Simulation summary

BaPt4O8 (R-3m)
functional: DFT-LDA
formation enthalpy: -1.13 eV/atom

KF (Fm-3m)
functional: HSEsol
formation enthalpy: -2.81 eV/atom
observed: formation enthalpy = -567 kJ/mol (298.15 K, National Bureau of Standards evaluated thermochemical data)

chalcopyrite magnesium silicon arsenide (I-42d), (102) slab
functional: r2SCAN meta-GGA
γ_surf: 0.75 J/m^2

Zr2Cu2P3 (P-1), neutral P-on-Cu antisite (4-fold site), 28-atom cell, from the pure elements
functional: r2SCAN meta-GGA
energy of formation: 2.22 eV

VCuSi2 (P4/nmm)
functional: r2SCAN meta-GGA
principal component of the electric field gradient at the vanadium site: -2.73 ×10²¹ V/m²
EFG asymmetry (V): 0.00
unsigned quadrupole coupling constant (QCC) of V: 3.43 MHz
highest nuclear quadrupole resonance frequency of vanadium: 0.736 MHz
principal component of the electric field gradient at the copper site: 1.87 ×10²¹ V/m²
EFG asymmetry (Cu): 0.00

TiAsSe (Immm)
functional: r2SCAN meta-GGA
density of electronic states at εF: 0.16 per eV per atom

Ni6AlSn (P4/mmm)
functional: r2SCAN+DMFT at 600 K with a fixed double counting
magnetic-ion PDOS normalized to the total DOS at the poorer DMFT gap edge (0 when the gap is absent or determined by a wide band): 0.00 %

A15 vanadium-gallium
functional: rVV10
formation enthalpy: -0.14 eV/atom

Ag4Br5F2 (C2/m)
functional: r2SCAN+rVV10
overall nucleus-to-nucleus thickness of the 2D sheet: 7.37 Å
strain ε of the layer when freed from the bulk: -0.3 %
bulk layer spacing d: 10.50 Å
minimum interlayer atom–atom distance: 3.28 Å

Sc3Zn8 (Immm)
functional: r2SCAN meta-GGA
σ_abs/V for a small spherical nanoparticle in water at λ = 400–700 nm: 19 μm²/μm³
σ_abs/V for a small spherical nanoparticle in water at λ = 700–1350 nm: 5.4 μm²/μm³

Co2Al3 (P-3m1)
functional: SevenNet-l3i5 (machine-learned potential)
minimum optical phonon frequency ω_min at the Γ point (imaginary modes negative): 203.2 cm⁻¹

CaEu2AsBr3 (P4/mmm)
functional: r2SCAN+rVV10
dNN(Ca–As): 3.00 Å
dNN(Eu–Br): 3.00 Å

Rb2Cu2TiS4 (P42/mcm)
functional: r2SCAN meta-GGA
square root of the per-axis mean-square displacement (MSD) of Rb at 0 K: 0.053 Å
square root of the per-axis mean-square displacement (MSD) of Cu at 0 K: 0.052 Å
square root of the per-axis mean-square displacement (MSD) of Ti at 0 K: 0.042 Å
square root of the per-axis mean-square displacement (MSD) of S at 0 K: 0.054 Å

tritin tetroxide (P21/c), Cl at the O position, atomic position 4e: 0.23, 0.68, 0.5
functional: r2SCAN+rVV10 with HSE06 band edges
unpaired electron count at charge +1: 0.00
unpaired electron count at charge 0: 1
unpaired electron count at charge -1: 0.00

MnTi2Te6 (P-3m1)
functional: r2SCAN+rVV10
Te 5p orbital occupancy per atom: 4.4
mean energy of the filled tellurium 5p states measured from the Fermi level: -2.92 eV

Pd3Pt3In2 (Pmmm)
functional: r2SCAN meta-GGA
remark: metallic, and in good metals electrons carry most of the heat
ratio of bulk to shear moduli (K/G): 3.64
compressional wave velocity: 4.19 km/s
transverse sound velocity: 1.88 km/s
Debye sound velocity vD: 2.12 km/s
Debye characteristic temperature: 250 K
amorphous limit of the lattice thermal conductivity: 0.69 W/mK

Cu12ZnAl2GeS16 (I-42m)
functional: r2SCAN meta-GGA
absolute reflectance anisotropy between polarizations at 555 nm: 0 points

LaIn(AsO4)2 (I-4)
functional: r2SCAN meta-GGA
dNN(As–O): 1.70 Å
dNN(In–O): 2.28 Å
dNN(La–O): 2.41 Å

BaScAuTe3 (Cmcm)
functional: HSE06 hybrid DFT
calculated band gap Eg: 0.92 eV

LaYPd4 (F-43m)
functional: r2SCAN meta-GGA
density: 9.33 g/cm^3
energy relative to competing phases: 96 meV atom⁻¹
cohesion energy: 4.87 eV/atom
electronic DOS g(EF): 0.26 per eV per atom

LaMgCu2 (P63/mmc), start: r²SCAN
functional: G0W0 from r2SCAN
quasiparticle renormalization factor Z at EF from G₀W₀ on top of r²SCAN: 0.70
band narrowing at EF from r2SCAN to G0W0: -2 %
G0W0 occupied bandwidth (r2SCAN starting point): 6.81 eV

cubic BaFeO3, Cu at the Fe position, 1 out of 7
functional: r2SCAN meta-GGA
remark: doubtful: two programs disagree under PBEsol
relative change in mean atomic volume: 1.580 %

substitutional As on the Ge site at the TiGe2(010)/Ge(001) interface, sheet concentration of 1.24×10¹⁴ atoms/cm²
functional: r2SCAN meta-GGA
remark: the contact is strongly strained; an idealized interface; this method failed its lab check
relative energy E_rel on an interior Ge lattice site (main interface site taken as zero): 1.22 eV
energy at the substitutional site in the seventh Ge atomic layer relative to the main interface site: 1.01 eV
dopant energy on the Ge lattice site in the third Ge atomic layer from the interface, relative to the primary interface site: 0.52 eV
energy difference ΔE for Ge-site substitution in the first Ge atomic layer, measured from the main interface site: 0.14 eV
relative energy when substituting for Ge in the first TiGe2 atomic layer (main interface site = 0): 0.00 eV
E_rel (Ge site, TiGe2 atomic layer 2, main interface site = 0): 0.05 eV

C15H12N2O2 (P-1)
functional: r2SCAN+rVV10
calculated band gap Eg: 2.95 eV